{"compound": "LiCrC2O6", "space_group": "R-3", "method": "r²SCAN", "remark": "the magnetic order is undecided", "net spin moment [μ_B/atom]": 0.3}
{"compound": "Al3Pt2", "space_group": "P-3m1", "system": "-3% biaxial strain in the (0001) plane", "method": "PBEsol", "volume per atom [Å3/atom]": 15}
{"compound": "Al2AgTi", "space_group": "P4/mmm", "method": "PBEsol", "ΔH_f [eV atom⁻¹]": -0.3}
{"compound": "GdNi4B4", "space_group": "P42/n", "method": "a learned potential, quasi-harmonic to first order, on a structure that the potential relaxed and DFT didn't", "average linear thermal expansion coefficient at 300 K (machine-learning potential) [ppm/°C]": 8.2, "linear thermal expansivity α averaged over 300–1000 K with a machine-learned force field [ppm/°C]": 9.5, "average Grüneisen parameter at 300 K from a machine-learning potential": 1.51, "α_V K_T (300 K, ML potential) [MPa/K]": 4.66, "lattice thermal expansion coefficient (1/a)(da/dT) at 300 K with an ML potential [ppm/°C]": 7.0, "coefficient of thermal expansion in the b direction at 300 K calculated with a machine learning interatomic potential [ppm/°C]": 7.0}
{"compound": "α-calcium", "lab value": "bulk modulus = 16.8 GPa (compressibility)", "method": "PBE", "bulk modulus B [GPa]": 23}
{"compound": "bcc vanadium", "system": "+1% biaxial strain in the (001) plane, other dimensions held", "method": "PBE", "bulk resistivity × MFP, basal plane [10⁻¹⁶ Ω m²]": 3.586, "ρ_0λ along c [10⁻¹⁶ Ω m²]": 3.535, "strain energy [meV/atom]": 3.137, "mean biaxial stress (tension positive) [GPa]": 3.819}
{"compound": "monoclinic copper germanium sulfide", "method": "a calculation of effective masses (r²SCAN on HSE06's structure, without spin-orbit coupling)", "smallest principal effective mass of holes [m_0]": 0.35, "largest principal effective mass of holes [m_0]": 3.19, "energy separation between the highest and second-highest valence bands at the VBM k-point [eV]": 0.10, "minimum interband spacing to the next-higher band over near-edge electron states [eV]": 0.69, "minimum energy spacing between the highest and second-highest valence bands near the band edge [eV]": 0.04, "maximum electron or hole effective mass over all directions (r2SCAN) [m_0]": 3.19}
{"compound": "Nb2W3", "space_group": "I4/mmm", "method": "r²SCAN", "electronic density of states near the Fermi level (within about 0.2 eV) [states/eV per atom]": 0.495, "VRH shear modulus G [GPa]": 103.6, "VRH Young's modulus [GPa]": 273.8, "stiffness matrix element C11 [GPa]": 440.8, "stiffness matrix element C12 [GPa]": 168.0, "stiffness matrix element C13 [GPa]": 166.2}
{"compound": "Ruddlesden-Popper Sr2TiO4", "space_group": "I4/mmm", "method": "PBE0", "calculated lowest direct bandgap [eV]": 4.413}
{"compound": "CSi7", "space_group": "Cm", "method": "PBEsol", "ΔH_f [eV atom⁻¹]": 0.2}
{"compound": "SnZnNiLa6", "space_group": "Immm", "method": "r²SCAN", "volume per atom [Å3/atom]": 31}
{"compound": "InBN2", "space_group": "P-4m2", "system": "-3% biaxial strain in the (001) plane", "method": "PBEsol", "cell parameter a [Å]": 2.831, "c-axis lattice parameter [Å]": 4.751, "calculated density [g/cm3]": 6.699, "nearest-neighbor distance averaged over all atoms [Å]": 1.752, "shortest In–neighbor distance in the first coordination shell [Å]": 2.108, "maximum first-shell In–neighbour separation r_max [Å]": 2.108}
{"compound": "C", "space_group": "Fd-3m", "system": "at 4 GPa", "lab value": "C (diamond, Fd-3m) at ambient pressure: band gap = 5.47 eV", "method": "GW (G₀W₀@PBE)", "calculated bandgap [eV]": 5.5}
{"compound": "CaSb2O6 (calcium metaantimonate)", "space_group": "P63/mcm", "method": "r²SCAN", "m_e* [m_0]": 0.44}
{"compound": "Na3B2Cl9", "space_group": "P-1", "method": "r²SCAN+rVV10", "calculated density [g/cm3]": 1.98, "decomposition energy ΔE_d (compound minus competing phases) [meV/atom]": 31, "energy of cohesion [eV atom⁻¹]": 3.55}
{"compound": "Hf3Te2", "space_group": "I4/mmm", "method": "PBEsol", "ρ_el-ph (T = 300 K, lowest-resistivity direction) [μΩ cm]": 46.53, "ratio of the resistivity along the least conductive direction to that along the most conductive": 3.32, "ρ_ph(77 K) from Ziman's resistivity formula [μΩ cm]": 13.23, "temperature coefficient of resistivity (TCR) due to electron-phonon scattering at 300 K [% per K]": 0.34, "electron momentum relaxation time at 300 K (Drude model) [fs]": 8.8, "DFT-PBEsol intraband plasma frequency [eV]": 3.02}
{"compound": "Hg2B2O5", "space_group": "P21/m", "method": "r²SCAN+rVV10", "calculated density [g/cm3]": 6.89, "decomposition energy ΔE_d (compound minus competing phases) [meV/atom]": 88, "energy of cohesion [eV atom⁻¹]": 4.72}
{"compound": "Bi2ICl", "space_group": "C2/m", "system": "temperature: 600, bands: hse06, doping: 20", "method": "Boltzmann transport at a constant relaxation time (r²SCAN's bands fitted to HSE06's, with spin-orbit coupling)", "constant-relaxation-time thermoelectric power for 10²⁰ electrons/cm³ at 600 K [uV/K]": -101, "electron m*_cond at n = 10²⁰ cm⁻³ and 600 K [m_0]": 0.36, "Fermi surface complexity factor at 600 K for an electron concentration of 10²⁰ cm⁻³": 1.2, "(S²σ)_max for electron doping (CRTA, τ = 10 fs, T = 600 K) [μW/(cm K²)]": 8.5, "maximum n-type power factor along the best axis at 600 K (τ = 10 fs) [μW/(cm K²)]": 22.0, "n-type PF_best/PF_worst at 600 K and the optimal doping for the best axis": 14.9}
{"compound": "BeMgSi2C3", "space_group": "P63/mmc", "method": "PBE", "net spin moment [μ_B/atom]": 0.0}
{"compound": "AlCu", "space_group": "P63/mmc", "lab value": "AlCu (C2/m): volume = 14.03 Å³/atom (diffraction)", "method": "r²SCAN", "volume per atom [Å3/atom]": 13}
{"compound": "TlBiS2 (thallium bismuth sulfide)", "space_group": "R-3m", "method": "r²SCAN+rVV10", "wavenumber of the lowest optical phonon at the Γ point [cm-1]": 42, "highest zone-centre vibrational frequency including the LO shift [cm-1]": 246, "average frequency of the IR-active modes [cm-1]": 78}
{"compound": "Bi2Pb5Hg", "space_group": "I4/mmm", "method": "r²SCAN+rVV10", "calculated density [g/cm3]": 11.41}
{"compound": "AlGaSbAs", "space_group": "I212121", "method": "PET-MAD-S 1.6 (machine-learned potential)", "volume per atom [Å3/atom]": 26}
{"compound": "Nb2ZrCN2", "space_group": "I4/mmm", "method": "r²SCAN", "ρ_0λ along c [10⁻¹⁶ Ω m²]": 20.53}